Ir4ZnB3 (Pmmm, No. 47) / DFT (r2SCAN) / mean atomic volume: 11.5 A^3/atom; vs experiment: volume = 11.44 Å³/atom (diffraction)
RbAgO (I4/mmm, No. 139) / DFT (r2SCAN) / mean atomic volume: 24.4 A^3/atom; vs experiment: volume = 23.74 Å³/atom (diffraction)
InAlSb2 (R3m) / PET-OMAD-S (machine-learned potential) / mean atomic volume: 31.8 A^3/atom
Sr8Al12O21Te2 (Pm, No. 6) / DFT (r2SCAN) / mean atomic volume: 18.5 A^3/atom